Simulation summary

InAl5As4P2 (P3m1); PBEsol; average electron effective mass 0.39 m₀
Ca2AlRhO5 (Cmc2_1); r2SCAN; average ħω_LO 63 meV
Cs3TlMo2(SO4)6 (P-3); r2SCAN+U; ΔEf -1.78 eV atom⁻¹
C17H20O (Cc); r2SCAN+rVV10; energy above the ground-state hull 155 meV atom⁻¹; atomisation energy per atom 4.84 eV atom⁻¹; D_calc 1.26 g/cm3
CaLaTe2 (P63/mmc); r2SCAN+rVV10; absorption cross section per unit volume of a small sphere in water from 400 to 700 nm 6.8 μm²/μm³; absorption cross section per unit volume of a small sphere in water from 700 to 1350 nm 8.6 μm²/μm³
ordered Mg0.5Zn0.5Se (P3m1); r2SCAN+rVV10 and r2SCAN; effective e33 along the optimum direction 0.25 C/m2; maximum longitudinal piezoelectric coefficient d33* 5.9 pC/N; maximum shear piezoelectric response d_shear 10.8 pC/N; hydrostatic charge coefficient dh (absolute value) 0.4 pC/N; max. longitudinal piezo voltage constant g 80.8 mV m/N; (k_t²)_max 1.0 %
6R-PbI2 (R-3m); r2SCAN+rVV10 (remark: without LO-TO splitting); highest Γ-point phonon frequency 114 cm⁻¹; vs lab value: PbI2 (layered hexagonal, P-3m1): highest zone-centre phonon 94.1 cm⁻¹ (film, 300 K, Raman)
amorphous zirconium hafnium oxynitride (Hf/(Zr+Hf) = 0.42, N/(N+O) = 0.2); r2SCAN+rVV10 (remark: a learned potential made the glass; this method failed its lab check; its conductivities tend to be low); κ at 300 K in the Allen-Feldman model 0.903 W/mK; thermal diffusivity at 300 K 0.364 mm²/s
film of tetragonal MgSiAs2(101) on rhombohedral CuFeO2(01-12); r2SCAN+rVV10 with HSE06 band edges; valence band discontinuity ΔEv (positive if higher in MgSiAs2) 0.48 eV; conduction band discontinuity ΔEc (positive if higher in MgSiAs2) 0.52 eV
Ti2CrSi6 (C222); r2SCAN; ħω_p 3.32 eV; √⟨v_F²⟩ 4.04 ×10⁵ m/s; ρλ 20.5 ×10⁻¹⁶ Ω m²; plasma frequency along the direction where it is lowest 3.14 eV; maximum plasma energy ħω_p 3.42 eV; best-axis ρλ 17.4 ×10⁻¹⁶ Ω m²
Sr3Mg4Pt4 (Immm); r2SCAN; DOS at the Fermi level 0.34 per eV per atom
LaY6Sc (P4/mmm); r2SCAN; ħω_p 2.29 eV; √⟨v_F²⟩ 2.36 ×10⁵ m/s; ρλ 24.4 ×10⁻¹⁶ Ω m²; plasma frequency along the direction where it is lowest 0.89 eV; maximum plasma energy ħω_p 2.74 eV; best-axis ρλ 17.2 ×10⁻¹⁶ Ω m²
Mg3Nb6O11 (P-3m1), carbon on the oxygen site (CO), 3f position, fractional coordinates 0.5, 0, 0.5; r2SCAN with HSE06 band edges (remark: further charges may be stable); zero-phonon line (ZPL) for hole capture at q = -1 0.77 eV; E_rel (h⁺ capture at q = -1) 0.29 eV; mean phonon energy of the q → q + 1 hole-capture transition with q = -1 55 meV; emission peak energy for radiative hole capture in charge state -1 0.47 eV
SrRhAsF (P4/nmm); HSE06; calculated energy band gap 0.00 eV
GaSiS (R-3m), neutral sulfur-site vacancy (VS); HSE06; change in net magnetic moment per vacancy 0.00 Bohr magnetons
Zr0.5Th0.5Ge2 (Cmcm), random alloy; r2SCAN; ΔEf -0.58 eV atom⁻¹
TaFeNi2 (P4/mmm); r2SCAN; unscreened plasma energy of the conduction electrons 3.49 eV; energy of the lowest plasmon mode 16.78 eV; solar-weighted absorptance of an optically thick sample 41 %; daylight transmission at 10 nm thickness 12 %; width of the photon-energy range with hyperbolic dispersion 0.00 eV; average interband ε₂ between 800 and 2500 nm 34
ZrCuGe2 (103) surface (P4/nmm); r2SCAN; electron work function 4.40 eV
Zn2PdO4 (P4_122); r2SCAN; energy above the ground-state hull 0.0 meV atom⁻¹; atomisation energy per atom 3.81 eV atom⁻¹; D_calc 6.53 g/cm3
zinc-blende Sn0.5Ge0.5 (111) surface, Ge-terminated, with Sn beneath and, on the other side, Sn-terminated, with Ge beneath; r2SCAN; averaged surface energy E_surf 1.02 J/m²; average tensile surface stress (τ11 + τ22)/2 -0.1 N/m
RbInMo2O8 (P-3m1); r2SCAN; energy above the ground-state hull 7 meV atom⁻¹; atomisation energy per atom 5.23 eV atom⁻¹; D_calc 3.83 g/cm3
ordered CeI0.5Cl2.5 (Pm); r2SCAN+U; energy above the ground-state hull 21 meV atom⁻¹; D_calc 4.26 g/cm3
Tl3WO7 (Cmcm); r2SCAN; PDOS(EF) of thallium 6s orbitals per eV per atom of Tl 0.12; PDOS(EF) of thallium 6p orbitals per eV per atom of Tl 0.022; PDOS(EF) of tungsten 5d orbitals per eV per atom of W 0.088; PDOS(EF) of oxygen 2p orbitals per eV per atom of O 0.053
BaMgPt2In (F222); LDA; calculated energy band gap 0.00 eV